Calculated properties

C6H15NO4 (space group P-3)
functional: r2SCAN+rVV10
Pugh's ratio B/G: 1.58
v_l: 4.75 km s⁻¹
shear sound velocity: 2.78 km s⁻¹
v_m: 3.09 km s⁻¹
θ_Debye: 476 K
minimum lattice contribution to the thermal conductivity: 1.5 W/(m·K)

NdMoBO6 (space group P21/c)
functional: DFT (r2SCAN)
Pugh's ratio B/G: 2.14
v_l: 5.18 km s⁻¹
shear sound velocity: 2.78 km s⁻¹
v_m: 3.10 km s⁻¹
θ_Debye: 398 K
minimum lattice contribution to the thermal conductivity: 1.1 W/(m·K)

Bi8Te3 (space group R-3m)
functional: r2SCAN+rVV10
remark: metallic, and in good metals electrons carry most of the heat
Pugh's ratio B/G: 1.80
v_l: 2.63 km s⁻¹
shear sound velocity: 1.49 km s⁻¹
v_m: 1.65 km s⁻¹
θ_Debye: 150 K
minimum lattice contribution to the thermal conductivity: 0.29 W/(m·K)

NbVCo2Ge2 (space group Pm)
functional: DFT (r2SCAN)
Pugh's ratio B/G: 1.88
v_l: 6.50 km s⁻¹
shear sound velocity: 3.63 km s⁻¹
v_m: 4.04 km s⁻¹
θ_Debye: 494 K
minimum lattice contribution to the thermal conductivity: 1.3 W/(m·K)

Sc4Ga6Al7 (space group Im-3m)
functional: DFT (r2SCAN)
remark: metallic, and in good metals electrons carry most of the heat
Pugh's ratio B/G: 2.64
v_l: 5.45 km s⁻¹
shear sound velocity: 2.73 km s⁻¹
v_m: 3.07 km s⁻¹
θ_Debye: 353 K
minimum lattice contribution to the thermal conductivity: 0.91 W/(m·K)

ZnFe3(P2O7)2 (space group P21/c)
functional: r2SCAN+U
Pugh's ratio B/G: 2.65
v_l: 6.36 km s⁻¹
shear sound velocity: 3.19 km s⁻¹
v_m: 3.57 km s⁻¹
θ_Debye: 481 K
minimum lattice contribution to the thermal conductivity: 1.4 W/(m·K)

YSc4Pt5 (space group P4/mmm)
functional: DFT (r2SCAN)
remark: metallic, and in good metals electrons carry most of the heat
Pugh's ratio B/G: 2.98
v_l: 4.31 km s⁻¹
shear sound velocity: 2.07 km s⁻¹
v_m: 2.33 km s⁻¹
θ_Debye: 263 K
minimum lattice contribution to the thermal conductivity: 0.68 W/(m·K)

alpha-V2O5 (space group Pmmn)
functional: r2SCAN+rVV10
Pugh's ratio B/G: 1.99
v_l: 6.15 km s⁻¹
shear sound velocity: 3.37 km s⁻¹
v_m: 3.76 km s⁻¹
θ_Debye: 484 K
minimum lattice contribution to the thermal conductivity: 1.3 W/(m·K)

Ti2NiPd9 (space group P4/mmm)
functional: DFT (r2SCAN)
remark: metallic, and in good metals electrons carry most of the heat
Pugh's ratio B/G: 2.55
v_l: 5.17 km s⁻¹
shear sound velocity: 2.62 km s⁻¹
v_m: 2.94 km s⁻¹
θ_Debye: 358 K
minimum lattice contribution to the thermal conductivity: 0.97 W/(m·K)

B2 ZrCo
functional: DFT (r2SCAN)
remark: metallic, and in good metals electrons carry most of the heat
Pugh's ratio B/G: 1.97
v_l: 5.44 km s⁻¹
shear sound velocity: 2.99 km s⁻¹
v_m: 3.34 km s⁻¹
θ_Debye: 390 K
minimum lattice contribution to the thermal conductivity: 0.98 W/(m·K)
measured: Debye temperature = 347 K (polycrystal, from elastic constants, from ultrasonic elastic moduli at 3 K)

ScIr6Si4 (space group P-6m2)
functional: DFT (r2SCAN)
remark: metallic, and in good metals electrons carry most of the heat
Pugh's ratio B/G: 2.45
v_l: 5.46 km s⁻¹
shear sound velocity: 2.81 km s⁻¹
v_m: 3.14 km s⁻¹
θ_Debye: 385 K
minimum lattice contribution to the thermal conductivity: 1.0 W/(m·K)

Cu2Sc2O5 (space group Pna21)
functional: DFT (r2SCAN)
Pugh's ratio B/G: 2.30
v_l: 7.10 km s⁻¹
shear sound velocity: 3.73 km s⁻¹
v_m: 4.17 km s⁻¹
θ_Debye: 554 K
minimum lattice contribution to the thermal conductivity: 1.6 W/(m·K)

Sc8IrPd2 (space group C2/m)
functional: DFT (r2SCAN)
remark: metallic, and in good metals electrons carry most of the heat
Pugh's ratio B/G: 2.79
v_l: 4.82 km s⁻¹
shear sound velocity: 2.38 km s⁻¹
v_m: 2.67 km s⁻¹
θ_Debye: 289 K
minimum lattice contribution to the thermal conductivity: 0.71 W/(m·K)

Cr3PdP4 (space group Pm)
functional: DFT (r2SCAN)
remark: metallic, and in good metals electrons carry most of the heat
Pugh's ratio B/G: 1.38
v_l: 5.81 km s⁻¹
shear sound velocity: 3.52 km s⁻¹
v_m: 3.89 km s⁻¹
θ_Debye: 481 K
minimum lattice contribution to the thermal conductivity: 1.2 W/(m·K)

Ba7Pd4Pt (space group Cm)
functional: DFT (r2SCAN)
remark: metallic, and in good metals electrons carry most of the heat
Pugh's ratio B/G: 2.48
v_l: 2.58 km s⁻¹
shear sound velocity: 1.32 km s⁻¹
v_m: 1.48 km s⁻¹
θ_Debye: 133 K
minimum lattice contribution to the thermal conductivity: 0.26 W/(m·K)

Sr4Fe3IrO12 (space group P4/m)
functional: r2SCAN+U
Pugh's ratio B/G: 1.94
v_l: 6.58 km s⁻¹
shear sound velocity: 3.64 km s⁻¹
v_m: 4.06 km s⁻¹
θ_Debye: 528 K
minimum lattice contribution to the thermal conductivity: 1.5 W/(m·K)